{"compound": "Tl2Cr2GeS6", "space_group": "C2/m", "method": "DFT-r2SCAN", "formation energy relative to the convex hull [meV per atom]": 40, "cohesive energy per atom [eV per atom]": 3.70, "calculated density [g/cm3]": 5.30, "E_form (SOC) [eV per atom]": -0.698}
{"compound": "CsGd(SeO4)2", "space_group": "P-3", "method": "DFT-r2SCAN", "formation energy relative to the convex hull [meV per atom]": 0.0, "cohesive energy per atom [eV per atom]": 4.38, "calculated density [g/cm3]": 4.08}
{"compound": "Cs2RbMo3F12", "space_group": "R-3m", "method": "r2SCAN+U", "formation energy relative to the convex hull [meV per atom]": 8, "calculated density [g/cm3]": 4.22}
{"compound": "Cu6Fe2SnS8", "space_group": "P-4m2", "method": "DFT-r2SCAN", "formation energy relative to the convex hull [meV per atom]": 9, "cohesive energy per atom [eV per atom]": 3.95, "calculated density [g/cm3]": 4.73, "E_form (SOC) [eV per atom]": -0.448, "lab value": "density 4.65 g/cm³ (mawsonite, X-ray density, X-ray diffraction)"}
{"compound": "BiCoSnO5", "space_group": "C2/c", "method": "r2SCAN+U", "formation energy relative to the convex hull [meV per atom]": 133, "calculated density [g/cm3]": 7.26, "E_form (SOC) [eV per atom]": -1.370}
{"compound": "ZnAl2Te4 (zinc aluminum telluride)", "space_group": "Fd-3m", "method": "r2SCAN+rVV10", "formation energy relative to the convex hull [meV per atom]": 72, "cohesive energy per atom [eV per atom]": 3.22, "calculated density [g/cm3]": 5.50, "E_form (SOC) [eV per atom]": -0.472, "lab value": "ZnAl2Te4 (defect chalcopyrite, I-4): density 4.95 g/cm³ (structure uncertain)"}
{"compound": "NaTlFe2Cl8", "space_group": "C2/m", "method": "r2SCAN+U+rVV10", "formation energy relative to the convex hull [meV per atom]": 25, "calculated density [g/cm3]": 3.03, "E_form (SOC) [eV per atom]": -1.215}
{"compound": "SrCa3Cu2O6", "space_group": "Cm", "method": "r2SCAN+U", "formation energy relative to the convex hull [meV per atom]": 12, "calculated density [g/cm3]": 4.60}
{"compound": "Bi6US12", "space_group": "R-3", "method": "r2SCAN+rVV10", "formation energy relative to the convex hull [meV per atom]": 105, "cohesive energy per atom [eV per atom]": 3.61, "calculated density [g/cm3]": 6.36, "E_form (SOC) [eV per atom]": -0.448}
{"compound": "CuSe2O5", "space_group": "C2/c", "method": "r2SCAN+rVV10", "formation energy relative to the convex hull [meV per atom]": 0.0, "cohesive energy per atom [eV per atom]": 3.79, "calculated density [g/cm3]": 4.62}
{"compound": "Tl2SiS3", "space_group": "P-1", "method": "r2SCAN+rVV10", "formation energy relative to the convex hull [meV per atom]": 0.0, "cohesive energy per atom [eV per atom]": 3.82, "calculated density [g/cm3]": 5.71, "E_form (SOC) [eV per atom]": -0.641, "lab value": "density 5.57 g/cm³ (triclinic, calculated from lattice parameters, X-ray)"}
{"compound": "PbErCuSe3", "space_group": "Pnma", "method": "DFT-r2SCAN", "remark": "4f levels left out", "formation energy relative to the convex hull [meV per atom]": 0.0, "calculated density [g/cm3]": 7.80, "E_form (SOC) [eV per atom]": -1.148, "lab value": "PbErCuSe3 (orthorhombic): density 7.884 g/cm³ (X-ray)"}
{"compound": "K3YSb2Te6", "space_group": "C2/m", "method": "r2SCAN+rVV10", "formation energy relative to the convex hull [meV per atom]": 2, "cohesive energy per atom [eV per atom]": 3.27, "calculated density [g/cm3]": 4.79, "E_form (SOC) [eV per atom]": -0.951}
{"compound": "RbGaAs2O7", "space_group": "P-1", "method": "DFT-r2SCAN", "formation energy relative to the convex hull [meV per atom]": 0.0, "cohesive energy per atom [eV per atom]": 4.34, "calculated density [g/cm3]": 4.38}
{"compound": "Tl3YI6", "space_group": "C2", "method": "r2SCAN+rVV10", "formation energy relative to the convex hull [meV per atom]": 42, "cohesive energy per atom [eV per atom]": 3.07, "calculated density [g/cm3]": 5.49, "E_form (SOC) [eV per atom]": -0.996}
{"compound": "Rb3V2Cl9", "space_group": "P63/mmc", "method": "r2SCAN+U+rVV10", "formation energy relative to the convex hull [meV per atom]": 0.0, "calculated density [g/cm3]": 3.06}
{"compound": "LiBaPrO3", "space_group": "P21/m", "method": "DFT-r2SCAN", "remark": "4f levels left out", "formation energy relative to the convex hull [meV per atom]": 18, "calculated density [g/cm3]": 5.57}
{"compound": "Sr2FeNpO6", "space_group": "P21/c", "method": "r2SCAN+U", "formation energy relative to the convex hull [meV per atom]": 9, "calculated density [g/cm3]": 6.79, "E_form (SOC) [eV per atom]": -3.036}
{"compound": "Ba3PbV4O14", "space_group": "P-1", "method": "DFT-r2SCAN", "formation energy relative to the convex hull [meV per atom]": 0.0, "cohesive energy per atom [eV per atom]": 5.91, "calculated density [g/cm3]": 4.91, "E_form (SOC) [eV per atom]": -2.827}
{"compound": "Cs2UO4 (cesium monouranate)", "space_group": "I4/mmm", "method": "DFT-r2SCAN", "formation energy relative to the convex hull [meV per atom]": 0.0, "cohesive energy per atom [eV per atom]": 5.44, "calculated density [g/cm3]": 6.49, "E_form (SOC) [eV per atom]": -2.869, "lab value": "density 6.57 g/cm³ (ceramic, 298 K, theoretical density from X-ray lattice parameters, hot-pressed sample, powder XRD), formation enthalpy -1930 kJ/mol, or -2.857 eV/atom (298.15 K, solution calorimetry)"}
{"compound": "CsTlAgBr3", "space_group": "P21/m", "method": "r2SCAN+rVV10", "formation energy relative to the convex hull [meV per atom]": 63, "cohesive energy per atom [eV per atom]": 2.89, "calculated density [g/cm3]": 5.06, "E_form (SOC) [eV per atom]": -1.064}
{"compound": "SrLaGaO4 (strontium lanthanum gallate)", "space_group": "Cmcm", "method": "DFT-r2SCAN", "formation energy relative to the convex hull [meV per atom]": 7, "cohesive energy per atom [eV per atom]": 5.83, "calculated density [g/cm3]": 6.41, "lab value": "SrLaGaO4 (K2NiF4 type, I4/mmm): density 6.388 g/cm³"}
{"compound": "RbAlBP2O8(OH)", "space_group": "P21/c", "method": "DFT-r2SCAN", "formation energy relative to the convex hull [meV per atom]": 0.0, "cohesive energy per atom [eV per atom]": 5.56, "calculated density [g/cm3]": 3.07}
{"compound": "BaCrF4", "space_group": "I4/mcm", "method": "r2SCAN+U", "formation energy relative to the convex hull [meV per atom]": 50, "calculated density [g/cm3]": 4.34}
{"compound": "LiGeVO5", "space_group": "P21/m", "method": "DFT-r2SCAN", "formation energy relative to the convex hull [meV per atom]": 53, "cohesive energy per atom [eV per atom]": 5.25, "calculated density [g/cm3]": 3.63}
{"compound": "KYP2O7 (potassium yttrium pyrophosphate)", "space_group": "Cmcm", "method": "DFT-r2SCAN", "formation energy relative to the convex hull [meV per atom]": 14, "cohesive energy per atom [eV per atom]": 5.78, "calculated density [g/cm3]": 3.10}
{"compound": "Rb2Np2SnSe6", "space_group": "C2/m", "method": "r2SCAN+rVV10", "formation energy relative to the convex hull [meV per atom]": 31, "cohesive energy per atom [eV per atom]": 4.24, "calculated density [g/cm3]": 5.56, "E_form (SOC) [eV per atom]": -1.401}
{"compound": "BaFe2O4 (barium monoferrite)", "space_group": "Cmc21", "method": "r2SCAN+U", "formation energy relative to the convex hull [meV per atom]": 0.0, "calculated density [g/cm3]": 4.77, "lab value": "density 4.806 g/cm³ (orthorhombic, X-ray density, XRD Rietveld refinement)"}
{"compound": "Ca3V5O12", "space_group": "C2/c", "method": "r2SCAN+U", "formation energy relative to the convex hull [meV per atom]": 0.0, "calculated density [g/cm3]": 3.93}
{"compound": "Cs4KPu3O12", "space_group": "I4/m", "method": "r2SCAN+U", "formation energy relative to the convex hull [meV per atom]": 2, "calculated density [g/cm3]": 6.99}
{"compound": "MgMnFeO4", "space_group": "P4122", "method": "r2SCAN+U", "formation energy relative to the convex hull [meV per atom]": 6, "calculated density [g/cm3]": 4.49}
{"compound": "BaGe4O9 (barium tetragermanate)", "space_group": "P321", "method": "DFT-r2SCAN", "formation energy relative to the convex hull [meV per atom]": 0.0, "cohesive energy per atom [eV per atom]": 5.18, "calculated density [g/cm3]": 5.10, "lab value": "BaGe4O9 (hexagonal): density 5.09 g/cm³"}